Calculated properties

Within GGA-PBEsol, trigonal InAl2PAs2 (space group #156) (on the lattice of GaAl2PAs2) is found to have a theoretical band gap E_g of 0.62 eV. Within GGA-PBEsol, tetragonal ordered In0.5Al0.5P (space group #115) (-0.8% uniaxial strain along [110]) is found to have a theoretical band gap E_g of 1.42 eV. Experiment gives In0.5Al0.5P (alloy, F-43m) a smallest direct gap of 2.69 eV (film, 5 K). Within GW (G₀W₀@PBE), c-BN (+0.5% biaxial strain in the (111) plane) is found to have a theoretical band gap E_g of 6.04 eV. As measured, unstrained BN (zincblende, F-43m) has a band gap of 6.4 eV (300 K, indirect). Within GGA-PBEsol, In2AlPSb2 (space group Imm2) (remark: doubtful: the gap is so narrow that the bands may be crossed or inverted) is found to have a theoretical band gap E_g of 0.07 eV. cubic Li3Sb was studied in GGA-PBE, where its theoretical band gap E_g equals 0.71 eV. In the lab, it shows a band gap of 1.25 eV (β). Within HSE, rhombohedral potassium thallium oxide KTlO (space group #160) is found to have a theoretical band gap E_g of 2.06 eV. Within DD-RSH-CAM with spin-orbit coupling, chalcopyrite CdSiAs2 is found to have a theoretical band gap E_g of 1.55 eV. Measurements on it find a band gap of 1.55 eV (chalcopyrite, at Γ). A 2D slab of HgSbSe2S was studied in GLLB-SC, where its theoretical band gap E_g equals 1.59 eV. hexagonal Ge2Sb2Te5 (space group P-3m1) was studied in r2SCAN+D4, where its theoretical band gap E_g equals 0.00 eV. Measurements on it find an optical gap of 0.5 eV (hexagonal). Cs3PdF5 (space group Pnma) was studied in HSE, where its theoretical band gap E_g equals 4.17 eV. Within GGA-PBE, Mg2In2Te5 (space group P1) is found to have a theoretical band gap E_g of 1.19 eV. monoclinic dysprosium iodide DyI3 (space group #12) was studied in HSE (remark: 4f levels left out), where its theoretical band gap E_g equals 3.49 eV.